Within BLYP, CuSiO3·H2O dioptase is found to have a G_iso of 37.8 GPa, an isotropic modulus of elasticity E of 98.7 GPa, an orientation-averaged Poisson's ratio of 0.305, a C11 of 134 GPa, a C12 of 60.9 GPa and a C13 of 54.9 GPa.
Mg2Pd9Zn in P4/mmm was studied in DFT-r2SCAN, where its ε_2^inter(0.5 eV) equals 94, its ε_2^inter(0.75 eV) equals 54, its ε_2^inter(1 eV) equals 24, its ε_2^inter(1.25 eV) equals 17, its ε_2^inter(1.5 eV) equals 17 and its ε_2^inter(2 eV) equals 17.
Within DFT-r2SCAN, BiCrGaO6 in P42nm is found to have a square root of the per-axis mean-square displacement (MSD) of Bi at 298 K of 0.059 angstrom, a square root of the per-axis mean-square displacement (MSD) of Ga at 298 K of 0.065 angstrom, a square root of the per-axis mean-square displacement (MSD) of Cr at 298 K of 0.059 angstrom and a square root of the per-axis mean-square displacement (MSD) of O at 298 K of 0.076 angstrom.
Within DFT-r2SCAN, Ca2Mg3Cu2Ga in Cm is found to have an ε_2^inter(3 eV) of 7.2 and an ε_2^inter(5 eV) of 3.1.
BaIn2Mg9 in I41/amd was studied in DFT-r2SCAN, where its ε_1 at 633 nm equals -20 and its Im(ε) at 633 nm equals 25.
AuGd2 in Pnma was studied in DFT-r2SCAN, where its ⟨V_Bader⟩(Gd) equals 21.6 Å^3 and its ⟨V_Bader⟩(Au) equals 37.9 Å^3.
Gd on ZnSe(110) was studied in r2SCAN with HSE06 band edges (remark: this method failed a lab check: a barrier's change between two contacts on one III–V crystal; this method failed a lab check: a barrier's change between two nitrides or other such compounds on Si or Ge; 4f levels left out), where its φ_Bn equals 0.372 eV and its φ_Bp equals 1.92 eV.
Within r2SCAN + spin-orbit coupling, CaFS2Sc in P4/nmm is found to have a spin-orbit-induced spin splitting in the valence band of 0.00 meV, a valence-band spin-splitting coefficient α of 0.00 eV Å, a SOC-induced conduction-band spin splitting of 0.00 meV and a spin-splitting strength α in the conduction band of 0.00 eV Å.
AlF3(10-14) on a Li2ZrF6(10-10) substrate, lattice match 2 was studied in r2SCAN+rVV10 with HSE06 band edges, where its valence band offset E_v(AlF3) − E_v(Li2ZrF6) equals -0.560 eV and its conduction band offset E_c(AlF3) − E_c(Li2ZrF6) equals 1.20 eV.
beta-O8U3 was studied in r2SCAN+U, where its specific isochoric heat capacity c_v at T = 298 K equals 0.268 J g⁻¹ K⁻¹.
In6Pd in P4/mmm was studied in DFT-r2SCAN, where its ε_1 at 633 nm equals -33 and its Im(ε) at 633 nm equals 16.
Within DFT-r2SCAN, C14 HfFe2 in P63/mmc is found to have a maximum local magnetic moment of 2.56 Bohr magnetons, a volume magnetization μ_0M of 0.98 T, an absolute value of the spin polarization at E_F of 15 % and an energy gain of the FM state over the most stable alternative spin configuration of 141 meV per magnetic atom. Experimentally, HfFe2 (Fd-3m) has a net moment of 1.12 μB/atom (at 4.2 K).